Compound & Space group & System & Theory & Remark & Theoretical band gap [eV] & expt. \\
\hline
Zn$_{2}$SiTe$_{4}$ & Pnma & - & hybrid DFT (HSE06) & - & 1.66 & - \\
Tl$_{3}$TiCl$_{7}$ & Cm & - & r2SCAN+rVV10 & - & 1.73 & - \\
MgZn$_{3}$Se$_{4}$ & I-42m & start: r²SCAN & GW (G₀W₀@r2SCAN) & - & 3.20 & - \\
Zn2WO4 & C2/c & - & r2SCAN+U & - & 1.48 & - \\
CoAgPtNiAl$_{4}$ & Pmmm & superlattice with 1/1 periodicity & DFT (r2SCAN) & - & 0.00 & - \\
CoNiPtSi3 & Pm & - & HSEsol & - & 0.00 & - \\
SrDy2CuO5 & Pnma & - & hybrid DFT (HSE06) & 4f levels left out & 3.85 & - \\
AuZn$_{3}$ & Pm-3m & cell parameters taken from AuNi$_{3}$ & AM05 & - & 0.00 & unstrained AuZn3 (primitive cubic, Pm-3n): band gap 0 eV (a metal, no gap) \\
C$_{12}$H$_{32}$N$_{2}$S$_{9}$ & C2 & - & rVV10 & - & 2.02 & - \\
beta-MoO$_{3}$ & - & - & DFT (r2SCAN) & - & 2.15 & MoO3 (orthorhombic layered, Pnma): band gap 3.0 eV \\
LuB$_{12}$ & Fm-3m & cell parameters taken from NpB$_{12}$ & HISS & - & 0.00 & unstrained LuB12 (Fm-3m): band gap 0 eV (a metal, no gap) \\
Ca$_{4}$SiN$_{4}$ & P-1 & - & DFT (r2SCAN) & - & 2.05 & - \\